ilmenite LiNbO$_3$ by DD-RSH-CAM with spin-orbit coupling => calculated band gap 6.84 eV [expt.: LiNbO3 (R3c): band gap 3.76 eV (powder, diffuse reflectance)]
tetragonal CaMg$_6$VO$_8$ in P4/mmm, Vac$_{\mathrm{O}}$ (q = 0) center (next to 1 Ca and 5 Mg), 32-atom simulation cell by PBEsol+DMFT => largest persistent d-electron local moment in the paramagnet 2.919 μB, maximum instantaneous local moment of a d shell 2.992 μB
tetragonal Ca$_4$ZnIn$_3$ in P4/mmm by r²SCAN => g(E$_F$) 0.42 per eV per atom
rhombohedral Na$_4$Sn$_2$Si$_3$O$_{12}$ in R$\bar{3}$c, 119Sn Mössbauer spectrum by r²SCAN => Sn IS vs. CaSnO$_3$ or SnO$_2$ -0.18 mm/s, Sn quadrupole splitting -0.26 mm/s, tin electric field gradient (V$_{zz}$) 3.18 ×10²¹ V/m², quadrupole asymmetry parameter for tin 0.00
MnAu7 in I4/mmm by r²SCAN => E$_{form}$ -0.12 eV/atom
Al$_2$O$_3$–Ta$_2$O$_5$ glass (70 mol% Al$_2$O$_3$, 30 mol% Ta$_2$O$_5$) by r²SCAN+rVV10 (remark: a learned potential made the glass) => mass per unit volume 5.151 g/cm3, elastic modulus (E) 131.209 GPa, mean cationic coordination number ⟨CN⟩ 4.940, average bond length 1.869 Å, energy of formation ΔE$_f$ -3.137 eV/atom
tetragonal ZrSiSe(001)/tetragonal Hf$_2$Si(101) by r²SCAN+rVV10 => ideal work of separation 1.47 J m-2, shortest distance across the interface 2.59 Å, Φ(ZrSiSe) − Φ(Hf$_2$Si) 1.50 eV
C16H20Cl2CuN4O10 in P-1 by r²SCAN+rVV10 => bandgap pressure coefficient α$_P$ -6.0 meV/GPa, calculated derivative of the band gap with respect to ln V 0.10 eV, calculated volume deformation potential of the minimum direct band gap 0.04 eV, bulk modulus (K) 16.9 GPa
Sc2Ru3Sn in Cmmm by r²SCAN (remark: metallic, and in good metals electrons carry most of the heat) => electronic thermal conductivity from the Wiedemann–Franz law at 300 K 64 W m-1 K-1, bulk-to-shear modulus ratio 2.16, speed of sound (longitudinal) 5.62 km/s, speed of sound (transverse waves) 3.01 km/s, average speed of sound 3.36 km/s, Debye temperature (Θ$_D$) 395 K, glass limit of κ$_{lat}$ 1.0 W m-1 K-1
tetragonal InBi in P4/nmm, Bi 4f photoelectron line, reference: bismuth, in space group 166 by r²SCAN => E$_B$ referred to the Fermi level 156.45 eV, core-level binding energy shift -0.55 eV, core-level shift excluding final-state screening -0.30 eV, screening correction to the initial-state core-level shift -0.25 eV
trigonal Mg$_3$TiO$_5$ in P3 by r²SCAN => average volume per atom 9.9 Å³/atom
monoclinic RbCrV$_2$O$_7$ in P2/c, absolute temperature 600 K by r²SCAN+U => median group velocity of heat-carrying phonons along the direction of highest thermal conductivity 2.0 km/s, median relaxation time of heat-carrying phonons along the highest-κ direction 1.9 ps
Ti2Pb3 in Fdd2 by GGA-PBEsol => average volume per atom 22.8 Å³/atom
NbAgAu in P4/nmm by r²SCAN => crystal density 12.6 g/cm3
rhombohedral Sb$_2$SeS$_2$ in R$\bar{3}$m by HSE => calculated smallest direct gap 0.88 eV [expt.: Sb2SeS2 (alloy, Pnma): band gap 1.42 eV (film, optical transmission)]
tetragonal MgAg$_{14}$Sn in P4/mmm by r²SCAN => shear modulus of elasticity 27.6 GPa, elastic modulus (E) 75.7 GPa, transverse contraction ratio 0.37, crystal density 9.70 g/cm3, bulk modulus (K) 96.3 GPa, elastic anisotropy (universal index) 1.6
Ca4AsNSe in I4mm, no. 107 by HSE06 with spin–orbit coupling => intrinsic σ/τ along the a axis at 900 K 0.00010 ×10¹⁸ per Ω m s, σ$_c$/τ (undoped, 900 K) 4e-05 ×10¹⁸ per Ω m s
zinc blende Ge$_{0.5}$Si$_{0.5}$ by HSE06+D3 => calculated band gap 1.05 eV [expt.: Ge0.5Si0.5 (alloy, amorphous): optical gap 1.43 eV (film, hydrogenated a-Si,Ge:H, about 50 at.% Ge, magnetron sputtered, Tauc plot)]
O$_{75}$W$_{25}$ glass, V$_{\mathrm{O}}$ center by HSE (remark: this method missed its lab check; a learned potential made the glass; only 2 of 6 sites gave a value) => 1σ site-to-site variation in the vertical trap level above E$_V$, charge state change 0 to +1 0.31 eV
monoclinic CoP$_2$ in P2$_1$/c, absolute temperature 300 K by r²SCAN => median free path of the heat carriers 78 nm, median velocity of the phonons responsible for heat conduction 4.3 km/s, median relaxation time τ of the heat carriers 20 ps
rhombohedral Na$_2$Sr$_3$NdCuZn$_4$Si$_5$ in R3m by r²SCAN+rVV10 => shear modulus of elasticity 39 GPa, elastic modulus (E) 92 GPa
ML MoSe$_2$/As(0001) interface by r²SCAN+rVV10 with HSE06 band edges (remark: this method failed a lab check: a barrier's change between two contacts, against spectra) => barrier height Φ$_{Bn}$ 0.541 eV, barrier height Φ$_{Bp}$ 1.26 eV
Sr6V5ReO18 in P4/mmm by r²SCAN => E$_{form}$ -2.92 eV/atom
spinel Ni$_2$CoO$_4$ in Fd$\bar{3}$m by r²SCAN => total magnetic moment per atom 0.14 Bohr magnetons per atom